Simulation summary

Compound  Space group  Method  Result  measured
Li2CaNiF6  R3, rhombohedral  r²SCAN+U  saturation magnetic polarisation J_s 0.21 T  -
monoclinic LaMn7O12  -  r²SCAN+U  saturation magnetic polarisation J_s 1.55 T; degree of spin polarisation at the Fermi energy 100 %  net moment = 0.2 μB/atom (a remanent moment, at a low temperature, by magnetisation measurements, on a polycrystal)
BaRh  P63/mmc  r²SCAN+rVV10  saturation magnetic polarisation J_s 0.12 T; degree of spin polarisation at the Fermi energy -59 %  -
CsSrPuBr6  P-31c  r²SCAN+U  saturation magnetic polarisation J_s 0.14 T  -
Sc3Zn  Imma, orthorhombic  r²SCAN  saturation magnetic polarisation J_s 0.097 T; degree of spin polarisation at the Fermi energy 56 %  -
Cs3NaU3S8  R-3m  r²SCAN+rVV10  saturation magnetic polarisation J_s 0.15 T  -
Cr3C  Pnma, orthorhombic  r²SCAN  saturation magnetic polarisation J_s 0.009 T; degree of spin polarisation at the Fermi energy -15 %  -
U2(PO4)3  Cc, monoclinic  r²SCAN+U  saturation magnetic polarisation J_s 0.12 T  -
Zr6Zn6N  Fd-3m  r²SCAN  saturation magnetic polarisation J_s 0.060 T; degree of spin polarisation at the Fermi energy 17 %  -
MnFe2Sn3  Cmmm, orthorhombic  r²SCAN  saturation magnetic polarisation J_s 0.78 T; degree of spin polarisation at the Fermi energy -14 %  -
MgV4O4(PO4)4  P-1  r²SCAN+U  saturation magnetic polarisation J_s 0.071 T  -
A15 Ta3Au  -  r²SCAN  saturation magnetic polarisation J_s 0.071 T; degree of spin polarisation at the Fermi energy 2 %  -
Nb2VSe2S4  P3m1  r²SCAN+rVV10  saturation magnetic polarisation J_s 0.17 T; degree of spin polarisation at the Fermi energy -67 %  -
Rb2CaUSe4  P2/m, monoclinic  r²SCAN+rVV10  saturation magnetic polarisation J_s 0.094 T  -
SrEuCl4  P4/mmm  r²SCAN+rVV10  saturation magnetic polarisation J_s 0.49 T  -
TaSeS  R3m, rhombohedral  r²SCAN+rVV10  saturation magnetic polarisation J_s 0.13 T; degree of spin polarisation at the Fermi energy -46 %  -